Simulation summary

Calculations on Sr4CoN3 (No. 131) with r2SCAN (remark: the magnetic order is undecided) yield a maximum on-site magnetic moment of 2.01 μB, a volume magnetization μ_0M of 0.19 T and a spin polarization ratio at the Fermi energy (absolute value) of 24 %. With r2SCAN, we obtain for Mn5Ga3 (No. 193) a maximum on-site magnetic moment of 3.67 μB, a volume magnetization μ_0M of 1.70 T, a spin polarization ratio at the Fermi energy (absolute value) of 44 % and an E(lowest non-FM order) − E(FM) of 52 meV per magnetic atom. Calculations on KBaLaTi2ReO9 (No. 99) with r²SCAN+U yield a maximum on-site magnetic moment of 0.96 μB, a volume magnetization μ_0M of 0.00 T, a spin polarization ratio at the Fermi energy (absolute value) of 0.00 % and an E(lowest non-FM order) − E(FM) of -200 meV per magnetic atom. Calculations on Ga2CrO5 (No. 58) with r²SCAN+U yield a maximum on-site magnetic moment of 1.54 μB, a volume magnetization μ_0M of 0.00 T and an E(lowest non-FM order) − E(FM) of -2 meV per magnetic atom. With r2SCAN, we obtain for DyCoGe (No. 62) (remark: 4f moments left out) a maximum on-site magnetic moment of 1.32 μB, a volume magnetization μ_0M of 0.00 T, a spin polarization ratio at the Fermi energy (absolute value) of 0.00 % and an E(lowest non-FM order) − E(FM) of -68 meV per magnetic atom. Calculations on Co3B (I4/mcm) with r2SCAN yield a maximum on-site magnetic moment of 2.05 μB, a volume magnetization μ_0M of 1.38 T, a spin polarization ratio at the Fermi energy (absolute value) of 51 % and an E(lowest non-FM order) − E(FM) of 31 meV per magnetic atom. In experiments on Co3B (Fe3C type, Pnma), the saturation moment per atom is 0.84 μB (bulk magnetic measurements). In experiments on Co3B (Pnma), the ordered moment is 1.116 μB (for Co, saturation magnetization). With r2SCAN, we obtain for Lu15Co16Ni17 (No. 216) a maximum on-site magnetic moment of 1.75 μB, a volume magnetization μ_0M of 0.38 T, a spin polarization ratio at the Fermi energy (absolute value) of 32 % and an E(lowest non-FM order) − E(FM) of 90 meV per magnetic atom. With r2SCAN, we obtain for Tc2MnB (Cmcm) a maximum on-site magnetic moment of 3.10 μB, a volume magnetization μ_0M of 0.00 T, a spin polarization ratio at the Fermi energy (absolute value) of 0.00 % and an E(lowest non-FM order) − E(FM) of -195 meV per magnetic atom. Calculations on MgFeV2O7 (No. 9) with r²SCAN+U yield a maximum on-site magnetic moment of 3.34 μB, a volume magnetization μ_0M of 0.00 T and an E(lowest non-FM order) − E(FM) of -2 meV per magnetic atom. With r²SCAN+U, we obtain for NaCeMo2O8 (I-4) (remark: the magnetic order is undecided) a maximum on-site magnetic moment of 0.94 μB, a volume magnetization μ_0M of 0.07 T and an E(lowest non-FM order) − E(FM) of 0.0 meV per magnetic atom. Calculations on brezinaite (Cr3S4) with r2SCAN yield a maximum on-site magnetic moment of 3.19 μB, a volume magnetization μ_0M of 0.00 T, a spin polarization ratio at the Fermi energy (absolute value) of 0.00 % and an E(lowest non-FM order) − E(FM) of -11 meV per magnetic atom. In experiments on Cr3S4 (C2/m), the ordered moment is 2.3 μB (monoclinic, for Cr, neutron diffraction). With r2SCAN, we obtain for BaGdO (No. 129) (remark: the magnetic order is undecided) a maximum on-site magnetic moment of 6.89 μB, a volume magnetization μ_0M of 0.04 T, a spin polarization ratio at the Fermi energy (absolute value) of 55 % and an E(lowest non-FM order) − E(FM) of -7.4 meV per magnetic atom. Calculations on Bi2FeO6 (P321) with r²SCAN+U yield a maximum on-site magnetic moment of 3.96 μB, a volume magnetization μ_0M of 0.45 T, a spin polarization ratio at the Fermi energy (absolute value) of 11 % and an E(lowest non-FM order) − E(FM) of 6 meV per magnetic atom. Calculations on RhCu4 (No. 166) with r2SCAN (remark: the magnetic order is undecided) yield a maximum on-site magnetic moment of 0.26 μB, a volume magnetization μ_0M of 0.05 T, a spin polarization ratio at the Fermi energy (absolute value) of 25 % and an E(lowest non-FM order) − E(FM) of 3 meV per magnetic atom. Calculations on KTl2Fe3O6 (No. 4) with r²SCAN+rVV10 yield a maximum on-site magnetic moment of 3.49 μB, a volume magnetization μ_0M of 0.00 T and an E(lowest non-FM order) − E(FM) of -406 meV per magnetic atom. Calculations on BaCrTeO6 (No. 5) with r2SCAN yield a maximum on-site magnetic moment of 1.64 μB, a volume magnetization μ_0M of 0.00 T and an E(lowest non-FM order) − E(FM) of -4 meV per magnetic atom. With r²SCAN+U, we obtain for YCoMnO5 (No. 15) a maximum on-site magnetic moment of 2.57 μB, a volume magnetization μ_0M of 0.00 T and an E(lowest non-FM order) − E(FM) of -7 meV per magnetic atom. Calculations on Sr3NiO5 (No. 71) with r²SCAN+U (remark: the magnetic order is undecided) yield a maximum on-site magnetic moment of 0.52 μB, a volume magnetization μ_0M of 0.00 T, a spin polarization ratio at the Fermi energy (absolute value) of 96 % and an E(lowest non-FM order) − E(FM) of 2 meV per magnetic atom. Calculations on CsV2Br6 (No. 162) with r²SCAN+rVV10 (remark: the magnetic order is undecided) yield a maximum on-site magnetic moment of 2.24 μB. Calculations on YVO3 (No. 62) with r²SCAN+rVV10 (remark: the magnetic order is undecided) yield a maximum on-site magnetic moment of 1.50 μB and a volume magnetization μ_0M of 0.42 T. In the lab, it shows an ordered moment of 1.72 μB (low-temperature perovskite phase (below 75 K), single crystal, for V, neutron diffraction magnetic refinement). With r²SCAN+U, we obtain for ZrV2O4 (No. 227) a maximum on-site magnetic moment of 2.20 μB, a volume magnetization μ_0M of 0.00 T and an E(lowest non-FM order) − E(FM) of -155.7 meV per magnetic atom. With r²SCAN+U, we obtain for CuNiRu2O6 (No. 7) a maximum on-site magnetic moment of 1.66 μB, a volume magnetization μ_0M of 0.00 T, a spin polarization ratio at the Fermi energy (absolute value) of 0.00 % and an E(lowest non-FM order) − E(FM) of -19 meV per magnetic atom. With r²SCAN+U, we obtain for MnFeO3 (No. 12) a maximum on-site magnetic moment of 3.63 μB, a volume magnetization μ_0M of 0.00 T and an E(lowest non-FM order) − E(FM) of -194.5 meV per magnetic atom. With r²SCAN+rVV10, we obtain for KCa13Sb7 (No. 129) a maximum on-site magnetic moment of 0.10 μB, a volume magnetization μ_0M of 0.00 T and an E(lowest non-FM order) − E(FM) of 17 meV per magnetic atom.